At the r2SCAN+rVV10 level, full-Heusler Sr2AuBi (remark: without LO-TO splitting) shows a highest optical phonon frequency at Γ of 119 cm^-1.
According to GGA-PBEsol, monoclinic C4H7I2NS2 (Cc) (uniaxially strained by +1.6% along [010]) (remark: without LO-TO splitting) has a highest optical phonon frequency at Γ of 3053 cm^-1.
According to DFT-LDA, monoclinic Ca2N2S (C2/c) (remark: without LO-TO splitting) has a highest optical phonon frequency at Γ of 1605 cm^-1.
At the GGA-PBEsol level, Ti4TaAl5 (P2/m) (remark: without LO-TO splitting) shows a highest optical phonon frequency at Γ of 332 cm^-1.
At the r²SCAN level, GeSi3 (P3m1) (at 4 GPa) (remark: without LO-TO splitting) shows a highest optical phonon frequency at Γ of 521 cm^-1. In experiments on Si0.75Ge0.25 (diamond-type random alloy, Fd-3m), the highest zone-centre phonon is 502 cm⁻¹ (film, 300 K, Raman scattering).
At the r²SCAN level, monoclinic SrAg(CO3)2 (C2/c) (remark: has imaginary modes; without LO-TO splitting) shows a highest optical phonon frequency at Γ of 1491 cm^-1.
According to PET-OMAD-S (machine-learned potential), trigonal CaZn2Bi2 (P-3m1) (remark: without LO-TO splitting) has a highest optical phonon frequency at Γ of 165 cm^-1.
According to GGA-PBEsol, cubic RuPtZnAl (F-43m) (remark: without LO-TO splitting) has a highest optical phonon frequency at Γ of 305 cm^-1.
At the r2SCAN+rVV10 level, SbF3 (P4/nmm) (remark: has imaginary modes; without LO-TO splitting) shows a highest optical phonon frequency at Γ of 584 cm^-1.
According to r²SCAN, orthorhombic NiSi (Pmmn) (shear strain of +3.38% between the [001] and [010] directions) (remark: without LO-TO splitting) has a highest optical phonon frequency at Γ of 424 cm^-1. When NiSi (Pnma) is measured, the highest zone-centre phonon is 398 cm⁻¹ (film, Raman scattering at room temperature).
According to r²SCAN, tetragonal Cu2AuPSe4 (I-42m) (remark: has imaginary modes; without LO-TO splitting) has a highest optical phonon frequency at Γ of 354 cm^-1.
At the r2SCANh level, orthorhombic InAl2N3 (Cmc2_1) (remark: without LO-TO splitting) shows a highest optical phonon frequency at Γ of 732 cm^-1.
At the r²SCAN level, Ca4Se2BrCl3 (Cm) (remark: without LO-TO splitting) shows a highest optical phonon frequency at Γ of 270 cm^-1.
At the r²SCAN level, rhombohedral BaRh(BO3)2 (R-3) (remark: without LO-TO splitting) shows a highest optical phonon frequency at Γ of 1242 cm^-1.
At the HSE level, C15 NbCo2 (uniaxially strained by +3% along [111]) (remark: without LO-TO splitting) shows a highest optical phonon frequency at Γ of 383 cm^-1.
According to GGA-PBEsol, tetragonal FeRh7 (I4/mmm) (remark: without LO-TO splitting) has a highest optical phonon frequency at Γ of 234 cm^-1.
At the GGA-PBEsol level, tetragonal PtS (P4_2/m) (biaxially strained by +1.5% in the (001) plane, cell otherwise fixed) (remark: without LO-TO splitting) shows a highest optical phonon frequency at Γ of 431 cm^-1.
At the PET-MAD-S 1.6 (machine-learned potential) level, trigonal W4Nb5 (P-3m1) (remark: without LO-TO splitting) shows a highest optical phonon frequency at Γ of 193 cm^-1.
At the PET-OMat-S (machine-learned potential) level, full-Heusler TiFe2Ge (in the TiFe2Si lattice) (remark: without LO-TO splitting) shows a highest optical phonon frequency at Γ of 311 cm^-1.
At the GGA-PBEsol level, hexagonal SrAuSb (P-6m2) (uniaxially strained by -1.6% along [11-20]) (remark: without LO-TO splitting) shows a highest optical phonon frequency at Γ of 163 cm^-1.
According to GGA-PBEsol, rhombohedral NaLuSb2O6 (R3) (remark: without LO-TO splitting) has a highest optical phonon frequency at Γ of 623 cm^-1.
According to B3LYP, tetragonal Ag2AlBO4 (I-4) (remark: without LO-TO splitting) has a highest optical phonon frequency at Γ of 903 cm^-1.
At the GGA-PBEsol level, rhombohedral Sc2SbS (R-3m) (remark: without LO-TO splitting) shows a highest optical phonon frequency at Γ of 309 cm^-1.
According to r²SCAN, monoclinic AgInW2O8 (P2/c) (remark: without LO-TO splitting) has a highest optical phonon frequency at Γ of 947 cm^-1.